Calculations on GdCoAl4Si2 in P4/mmm with r²SCAN yield a plasma frequency of 3.28 eV, a rms Fermi velocity of 5.86 ×10⁵ m/s, a resistivity times mean free path of 28.5 ×10⁻¹⁶ Ω m², a lowest plasma frequency of 2.97 eV, a highest plasma frequency of 3.43 eV and a resistivity times mean free path along best axis of 26.9 ×10⁻¹⁶ Ω m².

With GGA-PBEsol, we obtain for MgTi₂B₆ in P6/mmm, No. 191 a lowest optical phonon at the zone centre (negative if imaginary) of 298.9 cm⁻¹, a resistivity from phonons at 300 K (in the basal plane) of 8.776 μΩ cm, a resistivity from phonons at 300 K (along c) of 12.88 μΩ cm, an electron-phonon coupling constant λ of 0.238 and an electrons' mean free path at 300 K of 16.59 nm.

With r²SCAN, we obtain for ScGaS3 in Cmc21 a volume of 22.5 Å³/atom.

Calculations on EuBr₃ in Cmcm, No. 63 with r2SCAN+rVV10 yield an exfoliation energy of 14.8 meV/Å² and an exfoliation energy without the dispersion term of 2.97 meV/Å².

With r2SCAN shifted to the HSE06 gap, we obtain for Ba₂ZnF₆ in I4/mmm, No. 139 a refractive index at 589 nm (across c) of 1.58 and a refractive index at 589 nm (along c) of 1.57.

With r²SCAN, we obtain for LaCuHf₂N₄ in Cmcm, No. 63 a hole mass (along c) of 0.65 m_e, a hole mass (along a) of 0.65 m_e and a hole mass (along b) of 1.6 m_e.

Calculations on Rb₂MgPd₂O₆ in C2/m, No. 12 with r²SCAN yield a calculated least direct gap of 2.04 eV.

Calculations on ordered Zn₀.₅Cd₀.₅TiO₃ in R3, No. 146 (SL with (m, n) = (1, 1)) with GGA-PBEsol yield a hole mass (harmonic mean over directions) of 1.731 m_e.

With r²SCAN, we obtain for Mg2BC2 in I4/mmm a lowest optical phonon at the zone centre (negative if imaginary) of 231.1 cm⁻¹.

Calculations on Ga–Sb–Te glass (26 at.% Ga, 20 at.% Sb and 54 at.% Te) with r2SCAN with HSE06's shift (remark: a learned potential made the glass; this method failed a lab check: Tauc gap, between like materials) yield a calculated Tauc gap of 0.813 eV.

Calculations on AgHF₂ in P6₃/mmc, No. 194 with r²SCAN (remark: doubtful: two programs disagree under PBEsol) yield a transverse speed of sound in a polycrystal of 0.667 km/s and an elastic Debye temperature of 94.18 K.

With r²SCAN, we obtain for Nb₂FeGa₃ in P6₃/mmc, No. 194 a shear modulus of 98.2 GPa, a Young's modulus of 246 GPa, a Poisson ratio of 0.25, a density of 8.43 g/cm³, a hydrostatic bulk modulus of 167 GPa and a universal anisotropy index of 0.02.

Calculations on Mn₃Ru in Immm, No. 71 with r2SCAN+SOC yield an orbital moments (spins along c, Ru) of -0.012 μB.

With r²SCAN, we obtain for LBO (LiB3O5) in Pna21 a volume of 8.9 Å³/atom. When it is measured, the volume is 8.97 Å³/atom (248 K, diffraction).

With r2SCAN+rVV10, we obtain for Rb₂Hg₃Br₈ in C2/m, No. 12 an energy above hull of 41 meV/atom, a cohesive energy of 2.19 eV/atom, a density of 4.98 g/cm³ and a formation energy with spin-orbit coupling of -0.971 eV/atom.

Calculations on Gd₂FeCoSi₂ in P4̄m2, No. 115 with r²SCAN yield an electrons per atom (filled shells, Gd 5d) of 2.3, a band centre from the Fermi level (filled shells, Gd 5d) of -2.14 eV, an electrons per atom (filled shells, Gd 4f) of 7.0, a band centre from the Fermi level (filled shells, Gd 4f) of -4.94 eV, an electrons per atom (filled shells, Fe 3d) of 6.9 and a band centre from the Fermi level (filled shells, Fe 3d) of -1.95 eV.

Calculations on CuMoO₄-III with HSE yield a calculated band gap of 3.37 eV.

With r²SCAN, we obtain for YRuB in P6̄m2, No. 187 a nearest neighbours (Ru–B) of 2.10 Å and a nearest neighbours (Y–Ru) of 2.99 Å.

With r²SCAN, we obtain for Na4Er3BiS8 in R-3m (remark: 4f levels left out) an energy above hull of 2 meV/atom, a density of 4.87 g/cm³ and a formation energy with spin-orbit coupling of -1.808 eV/atom.

With rVV10, we obtain for C₁₆H₄F₆As₂S₂ in P1̄, No. 2 a calculated smallest direct gap of 1.325 eV.

Calculations on Sc₂Ni₁₅Cu₂ in R3̄m, No. 166 with r²SCAN yield a mean Bader basin volume (Sc) of 10.7 Å³, a mean Bader basin volume (Ni) of 12.0 Å³ and a mean Bader basin volume (Cu) of 11.6 Å³.

Calculations on ordered Mg₀.₅Zn₀.₅Al in Pnma, No. 62 with r²SCAN yield a mean Bader basin volume (Mg) of 6.8 Å³, a mean Bader basin volume (Zn) of 27.4 Å³ and a mean Bader basin volume (Al) of 18.0 Å³.

With r²SCAN, we obtain for Cd₂OSe in I4̄2d, No. 122 (at T = 300 K) a frequency below which heat is carried (50%) of 31 cm-1 and a frequency below which heat is carried (90%) of 94 cm-1.

With r2SCAN+rVV10, we obtain for K₃Au₃Sb₂ in R3̄m, No. 166 a rms displacement at 298 K (K, c) of 0.191 Å, a rms displacement at 298 K (K, perpendicular to c) of 0.162 Å, a rms displacement at 298 K (Au, c) of 0.170 Å, a rms displacement at 298 K (Au, perpendicular to c) of 0.158 Å, a rms displacement at 298 K (Sb, c) of 0.114 Å and a rms displacement at 298 K (Sb, perpendicular to c) of 0.136 Å.